## monoclinic Cu<sub>2</sub>CdSnTe<sub>3</sub>S (space group Cm), temperature: 300 K
r2SCAN+rVV10 results
phonon thermal conductivity along the a axis: 4.4 W/mK
phonon thermal conductivity along b: 4.1 W/mK
lattice thermal conductivity κ<sub>l</sub> in the c direction: 3.7 W/mK

## rhombohedral Mg<sub>2</sub>Cr<sub>3</sub>TiS<sub>8</sub> (space group R-3m), temperature: 300 K
DFT-r2SCAN results
phonon thermal conductivity along the a axis: 13 W/mK
phonon thermal conductivity along b: 13 W/mK
lattice thermal conductivity κ<sub>l</sub> in the c direction: 13 W/mK

## tetragonal Hf<sub>2</sub>TiO<sub>6</sub> (space group P4<sub>2</sub>/mnm), temperature: 600 K
DFT-r2SCAN results
lattice component of thermal conductivity (κ<sub>l</sub>): 3.5 W/mK
isotopically pure κ<sub>ph</sub>: 3.6 W/mK
lattice thermal conductivity at a grain size of 100 nm: 3.1 W/mK
lattice thermal diffusivity: 1.1 mm²/s
volumetric heat capacity at constant volume: 3.25 MJ/(m³ K)
heat-capacity-weighted anharmonic phonon linewidth as a percentage of frequency: 7.5

## BaV2SiO8 (space group P-3), at 600 K
DFT-r2SCAN results
phonon thermal conductivity along the a axis: 2.2 W/mK
phonon thermal conductivity along b: 2.2 W/mK
lattice thermal conductivity κ<sub>l</sub> in the c direction: 1.1 W/mK

## monoclinic AgNiPd<sub>2</sub>O<sub>6</sub> (space group C2/m), temperature: 300 K
r2SCAN+U results
lattice component of thermal conductivity (κ<sub>l</sub>): 6.5 W/mK
isotopically pure κ<sub>ph</sub>: 6.6 W/mK
lattice thermal conductivity at a grain size of 100 nm: 5.4 W/mK
lattice thermal diffusivity: 2.7 mm²/s
volumetric heat capacity at constant volume: 2.39 MJ/(m³ K)
heat-capacity-weighted anharmonic phonon linewidth as a percentage of frequency: 1.8

## Ba4Nb2WO12 (space group R3m), at 300 K
DFT-r2SCAN results
lattice component of thermal conductivity (κ<sub>l</sub>): 2.1 W/mK
isotopically pure κ<sub>ph</sub>: 2.1 W/mK
lattice thermal conductivity at a grain size of 100 nm: 1.8 W/mK
lattice thermal diffusivity: 0.92 mm²/s
volumetric heat capacity at constant volume: 2.33 MJ/(m³ K)
heat-capacity-weighted anharmonic phonon linewidth as a percentage of frequency: 3.4

## monoclinic BaSn<sub>3</sub>S<sub>6</sub> (space group P2<sub>1</sub>/m), temperature: 300 K
r2SCAN+rVV10 results
lattice component of thermal conductivity (κ<sub>l</sub>): 1.3 W/mK
isotopically pure κ<sub>ph</sub>: 1.3 W/mK
lattice thermal conductivity at a grain size of 100 nm: 0.96 W/mK
lattice thermal diffusivity: 0.81 mm²/s
volumetric heat capacity at constant volume: 1.58 MJ/(m³ K)
heat-capacity-weighted anharmonic phonon linewidth as a percentage of frequency: 4.5

## cubic Hf3N4 (space group I-43d), at 300 K
DFT-r2SCAN results
lattice component of thermal conductivity (κ<sub>l</sub>): 6.8 W/mK
isotopically pure κ<sub>ph</sub>: 7.3 W/mK
lattice thermal conductivity at a grain size of 100 nm: 5.6 W/mK
lattice thermal diffusivity: 2.3 mm²/s
volumetric heat capacity at constant volume: 2.91 MJ/(m³ K)
heat-capacity-weighted anharmonic phonon linewidth as a percentage of frequency: 1.4

## monoclinic ZnNiGaO<sub>4</sub> (space group C2/c), temperature: 600 K
r2SCAN+U results
lattice component of thermal conductivity (κ<sub>l</sub>): 10 W/mK
isotopically pure κ<sub>ph</sub>: 11 W/mK
lattice thermal conductivity at a grain size of 100 nm: 6.2 W/mK
lattice thermal diffusivity: 2.8 mm²/s
volumetric heat capacity at constant volume: 3.79 MJ/(m³ K)
heat-capacity-weighted anharmonic phonon linewidth as a percentage of frequency: 2.8

## orthorhombic Ca<sub>2</sub>GaAlO<sub>5</sub> (space group Ima2), temperature: 300 K
DFT-r2SCAN results
lattice component of thermal conductivity (κ<sub>l</sub>): 5.5 W/mK
isotopically pure κ<sub>ph</sub>: 5.5 W/mK
lattice thermal conductivity at a grain size of 100 nm: 3.9 W/mK
lattice thermal diffusivity: 2.0 mm²/s
volumetric heat capacity at constant volume: 2.72 MJ/(m³ K)
heat-capacity-weighted anharmonic phonon linewidth as a percentage of frequency: 3.0

## BaTaF7 (space group No. 11), absolute temperature 300 K
DFT-r2SCAN results
phonon thermal conductivity along the a axis: 0.71 W/mK
phonon thermal conductivity along b: 0.77 W/mK
lattice thermal conductivity κ<sub>l</sub> in the c direction: 0.87 W/mK

## monoclinic Ba<sub>2</sub>SnSe<sub>2</sub>S<sub>2</sub> (space group P2<sub>1</sub>/m), temperature: 300 K
r2SCAN+rVV10 results
phonon thermal conductivity along the a axis: 0.67 W/mK
phonon thermal conductivity along b: 0.62 W/mK
lattice thermal conductivity κ<sub>l</sub> in the c direction: 0.81 W/mK

## CsSmCdSe3 (space group Cmcm), at 300 K
r2SCAN+rVV10 results
lattice component of thermal conductivity (κ<sub>l</sub>): 1.2 W/mK
isotopically pure κ<sub>ph</sub>: 1.2 W/mK
lattice thermal conductivity at a grain size of 100 nm: 1.0 W/mK
lattice thermal diffusivity: 0.96 mm²/s
volumetric heat capacity at constant volume: 1.27 MJ/(m³ K)
heat-capacity-weighted anharmonic phonon linewidth as a percentage of frequency: 2.0

## UNCl (space group P4/nmm), at 300 K
DFT-r2SCAN results
lattice component of thermal conductivity (κ<sub>l</sub>): 5.8 W/mK
isotopically pure κ<sub>ph</sub>: 5.9 W/mK
lattice thermal conductivity at a grain size of 100 nm: 4.7 W/mK
lattice thermal diffusivity: 2.9 mm²/s
volumetric heat capacity at constant volume: 2.00 MJ/(m³ K)
heat-capacity-weighted anharmonic phonon linewidth as a percentage of frequency: 2.3

## cubic Mg<sub>6</sub>HfS<sub>8</sub> (space group Fm-3m), temperature: 600 K
DFT-r2SCAN results
lattice component of thermal conductivity (κ<sub>l</sub>): 1.9 W/mK
isotopically pure κ<sub>ph</sub>: 1.9 W/mK
lattice thermal conductivity at a grain size of 100 nm: 1.7 W/mK
lattice thermal diffusivity: 0.89 mm²/s
volumetric heat capacity at constant volume: 2.14 MJ/(m³ K)
heat-capacity-weighted anharmonic phonon linewidth as a percentage of frequency: 5.4

## MnCO3 (space group P2/c), at 300 K
r2SCAN+U results
lattice component of thermal conductivity (κ<sub>l</sub>): 4.1 W/mK
isotopically pure κ<sub>ph</sub>: 4.1 W/mK
lattice thermal conductivity at a grain size of 100 nm: 3.3 W/mK
lattice thermal diffusivity: 1.7 mm²/s
volumetric heat capacity at constant volume: 2.46 MJ/(m³ K)
heat-capacity-weighted anharmonic phonon linewidth as a percentage of frequency: 3.2
lab value: MnCO3 (R-3c): thermal conductivity = 3.85 W/(m K) (polycrystal, 97% dense, 304 K, measured on a machined disk)